DFT results

Q: What does GGA-PBEsol give for In2Ga2AlSb5 [C2221] (-0.5% biaxial strain in the (001) plane)?
A: The strain energy per atom is 0.388 meV per atom and the mean biaxial stress (tension positive) is -0.366 GPa.

Task: estimate the DD-RSH-CAM result for interstitial H in Tm2Ti2O7 [Fd-3m] (remark: further charges may be stable; 4f levels left out).
Answer: (+1/-1) thermodynamic transition level above the valence band edge 4.29 eV and (+1/-1) thermodynamic transition level below the conduction band edge 1.16 eV

Task: estimate the an estimate of Ce³⁺'s light (PBEsol ΔSCF and a learned potential's force constants, scaled to measurement) result for BaInI3 [Pnma].
Answer: estimated Ce³⁺ 5d–4f photoluminescence (PL) energy 3.16 eV

Q: What does r²SCAN give for tetragonal GaBe₂CuTe₄ [I4̄]?
A: The magnetic moment is 0.00 μB/atom.

Task: estimate the r²SCAN result for Hf6Al6N [Fd-3m].
Answer: phonon contribution to the Helmholtz free energy (T = 50 K) 41 meV per atom, phonon contribution to the Helmholtz free energy (T = 100 K) 39 meV per atom, phonon contribution to the Helmholtz free energy (T = 200 K) 24 meV per atom, phonon contribution to the Helmholtz free energy (T = 298 K) 0.0 meV per atom, phonon contribution to the Helmholtz free energy (T = 600 K) -116 meV per atom and phonon contribution to the Helmholtz free energy (T = 1000 K) -328 meV per atom

Task: estimate the r2SCAN+rVV10 result for MnTi2S6 [P-3m1].
Answer: average partial charge on manganese by Bader partitioning 1.35 e, average partial charge on titanium by Bader partitioning 1.85 e and average partial charge on sulfur by Bader partitioning -0.84 e

Task: estimate the r2SCAN+rVV10 result for the (100) surface of alpha-SnS [Pnma] (ending in Sn over S).
Answer: surface energy γ 0.27 J/m2

Q: What does r²SCAN give for orthorhombic PdAg₂Ba [Cmcm]?
A: The near-Fermi-level density of states (DOS, window half-width ≈ 0.2 eV) is 0.355 states/eV per atom.

Q: What does r2SCAN+rVV10, corrected for spin-orbit coupling give for perite BiPbO₂Cl?
A: The enthalpy of formation is -1.35 eV atom⁻¹.

Task: estimate the mBJ result for 2-manganese tetraphosphide [P1̄] ((010) biaxial strain, ε∥ = +2%, ε⊥ = 0).
Answer: calculated bandgap energy 0.86 eV
Experiment gives unstrained MnP4 (monoclinic 8-layer (8L), C2/c) a band gap of 0.28 eV (single crystal, thermal gap, twice the resistivity activation energy, resistivity vs temperature).

Task: estimate the r²SCAN result for a Cu_Al center in NiAs-type aluminum arsenide (with 8.33% copper).
Answer: near-Fermi-level density of states (DOS, window half-width ≈ 0.4 eV) 0.308 states/eV per atom

Task: estimate the r²SCAN result for tetragonal Ir₂Ni [I4/mmm].
Answer: intensity reflection coefficient at 450 nm 72 %, intensity reflection coefficient at 550 nm 72 %, intensity reflection coefficient at 633 nm 76 % and intensity reflection coefficient at 650 nm 77 %

Task: estimate the r²SCAN result for tetragonal Al₂InZr₂ [P4/mbm] (remark: metallic, and in good metals electrons carry most of the heat).
Answer: B/G ratio 1.55, compressional wave velocity 5.80 km s⁻¹, shear sound velocity 3.42 km s⁻¹, Debye-averaged speed of sound 3.79 km s⁻¹, θD 416 K and lower limit of lattice thermal conductivity 0.96 W/m-K

Task: estimate the r²SCAN result for tetragonal Pt₃W [I4/mmm] (at 5 GPa).
Answer: near-Fermi-level density of states (DOS, window half-width ≈ 0.2 eV) 0.635 states/eV per atom and average vF 4.552 10⁵ m/s

Q: What does DFT-LDA give for orthorhombic ordered Sn₀.₂₅Si₀.₇₅ [Pmmn]?
A: The calculated min. direct gap is 0.345 eV.

Q: What does r²SCAN give for the 193Ir Mössbauer spectrum of Ir₂Pr₂O₇ pyrochlore?
A: The Ir isomer shift relative to Ir metal is -1.29 mm/s.